compound & space group & case & functional & remark & result & measured \\
\hline
Y₂SnBi & Cmcm & - & r²SCAN+rVV10 & - & interband contribution to ε2 at 3 eV 15; interband contribution to ε2 at 5 eV 9.6 & - \\
SrHOI & P63mc & -2% biaxial strain in the (0001) plane & DFT-r2SCAN & - & min. optical phonon freq. at Γ (imag. as negative) 31.03 cm^-1; average electronic part of the relative permittivity 3.323; mean long-wavelength refractive index 1.823; extraordinary minus ordinary refractive index -0.009 & - \\
YScP2 & P4/mmm & - & DFT-r2SCAN & - & (ρλ)_max (worst transport axis) 89.9 ×10⁻¹⁶ Ω m² & - \\
Sr2GeS4 & P21/m & - & DFT (LDA) & - & calculated minimum direct band gap 1.983 eV & - \\
LaI2Br & Cmcm & - & r²SCAN+rVV10 & - & average La Bader charge 1.91 e; average I Bader charge -0.62 e; average Br Bader charge -0.67 e & - \\
silver indium selenide & R3̄m & -0.75% biaxial strain in the (11-20) plane & MACE-MPA-0 (machine-learned potential) & - & min. optical phonon freq. at Γ (imag. as negative) 48.01 cm^-1 & - \\
Ba₆As₂I₃Cl & C2/m & - & r²SCAN+rVV10 & - & Cl quadrupolar coupling magnitude 0.835 MHz; Cl NQR frequency ν_NQR (highest line) 0.418 MHz & - \\
Cu₃Te₄Cl₄ & Cmce & - & DFT-HSE06 & - & calculated min. direct gap 1.26 eV; calculated band-gap energy (incl. SOC) 1.26 eV & - \\
Sr3Cu2O4I2 & I4/mmm & - & r²SCAN+rVV10 & - & E_hull 1 meV/atom; E_coh per atom 4.58 eV per atom; mass per unit volume 5.57 g/cm³; formation enthalpy with spin-orbit coupling -1.994 eV per atom & - \\
InAl3N3As & R3m & -0.75% biaxial strain in the (0001) plane & DFT-HSE06 & - & average volume per atom 14.1 Å^3/atom & - \\
Sn₃H₁₂GaN & R3m & - & rVV10 & doubtful: the cell is unstable against strain in DFT & elastic constant C11 12.04 GPa; elastic constant C12 9.06 GPa; elastic constant C13 7.10 GPa; elastic constant C33 18.58 GPa; elastic constant C44 2.68 GPa & - \\
NaPt₃B & P6/mmm & - & DFT-r2SCAN & - & density of states at the Fermi level with spin-orbit coupling 0.28 per eV per atom; cohesive energy with SOC 5.01 eV per atom & - \\
barium triselenide & P4̄2₁m & - & HISS & - & calculated minimum direct band gap 2.410 eV & smallest direct gap = 1.7 eV (powder, optical absorption edge) \\
BaAg₂SiTe₄ & I222 & - & r²SCAN+rVV10 & - & total magnetic moment per atom 0.00 μB/atom & - \\
Mn5AgAs2 & P4/nmm & - & r²SCAN+rVV10 & - & maximum atomic magnetic moment μ_max 3.96 Bohr magnetons; net magnetization 0.30 T; magnitude of the spin polarization at the Fermi level 6 %; energy by which FM order is favored over the best competing order -127 meV per magnetic atom & - \\
La₁₂Co₆Si & Im3̄ & - & DFT-r2SCAN & - & Co quadrupolar coupling magnitude 36.5 MHz; Co NQR frequency ν_NQR (highest line) 7.82 MHz; EFG Vzz (Si) -0.17 ×10²¹ V/m²; Si-site field-gradient asymmetry parameter 0.28 & - \\